Computed values

Formula	Space group	Case	Method	Remark	Result	measured
ordered Ga0.5Al0.5Sb	I-42d	antimony on the aluminum site (Sb_Al), in the growth environment that most promotes this defect	r2SCAN+rVV10 with HSE06 band edges	further charges may be stable	formation energy in the -4 charge state with the Fermi level at the valence band maximum 7.97 eV	-
Rb4Ce3US8	R-3m	-	r2SCAN+rVV10	-	distance to the convex hull 0.0 meV/atom; cohesive energy per atom 4.97 eV atom⁻¹; theoretical density 4.43 g/cc; formation energy per atom including spin-orbit coupling -2.025 eV atom⁻¹	-
Mg2S8TiY3	R-3m	-	r2SCAN	-	distance to the convex hull 47 meV/atom; cohesive energy per atom 5.17 eV atom⁻¹; theoretical density 3.13 g/cc	-
LaO13Sr3Ta3	P1	-	HSE06	-	calculated E_gap 4.77 eV	-
monoclinic Nb2O6Sr	-	hydrogen at an interstitial site (H_i), in the growth environment that most promotes this defect	r2SCAN with HSE06 band edges	further charges may be stable	formation energy ΔE_f with the Fermi level at the center of the bandgap -0.65 eV	-
Ca3Cu2Sn4	C2/m	-	r2SCAN	-	G 26.9 GPa; modulus of elasticity 69.0 GPa; Poisson ratio (ν) 0.28; theoretical density 5.45 g/cc; K 52.6 GPa; A_U 1.4	-
Mo2N contact to CdSe(0001)	-	-	r2SCAN	-	interface energy E_int 1.16 J m-2	-
AuLaTe	P4/nmm	-	r2SCAN+rVV10	metallic, and in good metals electrons carry most of the heat	ratio of bulk modulus to shear modulus 6.50; longitudinal elastic wave velocity (v_l) 2.94 km s⁻¹; S-wave velocity V_S 1.05 km s⁻¹; average elastic wave velocity v_m 1.20 km s⁻¹; Debye temp. 116 K; theoretical minimum κ_L 0.30 W/m·K	-
Ag2AsSSe2	Cmc21	-	r2SCAN+rVV10	-	mean energy of the filled selenium 4p states measured from the Fermi level -2.89 eV; per-atom electron population of the occupied S(3p) states 4.5; mean energy of the filled sulfur 3p states measured from the Fermi level -3.55 eV	-
CeNi2Sb2	P4/nmm	-	r2SCAN	-	Ce 5d PDOS at E_F (states/eV/Ce atom) 0.37; Ce 4f PDOS at E_F (states/eV/Ce atom) 0.55; Ni 3d PDOS at E_F (states/eV/Ni atom) 0.44; Sb 5s PDOS at E_F (states/eV/Sb atom) 0.027; Sb 5p PDOS at E_F (states/eV/Sb atom) 0.24	-
Cu3TaTe2S2	Cmm2	-	r2SCAN	-	mean longitudinal optical phonon energy 34 meV	-
Fr2IrCl6	Fm-3m	-	r2SCAN+rVV10	-	distance to the convex hull 0.0 meV/atom; theoretical density 5.19 g/cc; formation energy per atom including spin-orbit coupling -1.539 eV atom⁻¹	-
ordered Ba1.5Sr0.5Si	Pmc21	600 K	r2SCAN	-	phonon thermal conductivity in the a direction inside one 100 nm grain 0.47 W/m·K; lattice thermal conductivity along the b axis within a single 100 nm grain 0.44 W/m·K; lattice thermal conductivity along the c axis within a single 100 nm grain 0.48 W/m·K	-
BiHfO6Sb	P-31c	-	r2SCAN	-	E_f -2.20 eV atom⁻¹	-
LaPrO2Te	I4mm	-	HSE06	4f levels left out	calculated E_gap 2.56 eV	-
As2CaCrO7	P21/c	-	HSE06	-	max. abs. magnetic moment per Cr atom (within atomic spheres) 3.11 μB	-
Li2NaPSe4	I-42m	-	r2SCAN	-	E_f -0.92 eV atom⁻¹	-
Cl8O2Se2Sn	C2/c	-	r2SCAN+rVV10	-	average Sn vibrational frequency ω_av 162 1/cm; average O vibrational frequency ω_av 439 1/cm; average Se vibrational frequency ω_av 205 1/cm; average Cl vibrational frequency ω_av 165 1/cm	-
Ag2La8Pt	C2/m	-	r2SCAN	-	G 14.3 GPa; modulus of elasticity 38.2 GPa; Poisson ratio (ν) 0.34; theoretical density 7.36 g/cc; K 39.3 GPa; A_U 0.71	-
1T-Se2Sn	P-3m1	valence-band holes	r2SCAN + SOC	The undoped crystal's own electrons and holes change the coefficient by 10 μV/K or more up to 10¹⁸ per cm³ at 600 K and up to 10¹⁹ at 900 K, and the second set's often at heavier doping and lower temperature too. Those values, of which some even have their sign reversed, hang on the gap, and on giving electrons and holes the same relaxation time. r2SCAN usually makes a gap too narrow. HSE06 gives these bands a gap of 1.21 eV	peak relaxation-time-normalized power factor at 300 K 23 ×10¹⁰ W/(m K² s); peak relaxation-time-normalized power factor at 600 K 51 ×10¹⁰ W/(m K² s); peak relaxation-time-normalized power factor at 900 K 87 ×10¹⁰ W/(m K² s)	-
chalcopyrite MgN2Si	-	-	G0W0 from r2SCAN	-	calculated smallest direct gap from G0W0 with spin-orbit coupling 5.75 eV; calculated G0W0+SOC direct–fundamental gap difference 0.23 eV	-
Te4Zr	P21/m	-	r2SCAN+rVV10	-	total magnetic moment per atom 0.00 μB per atom	-
ZrTi2Pt2NiGe3	Cm	-	TPSSh	-	calculated E_gap 1.04 eV	-
bertrandite (Be4H2O9Si2)	-	-	r2SCANh	-	bulk elastic modulus 77 GPa	bulk modulus = 72 GPa (bertrandite, high-pressure X-ray diffraction)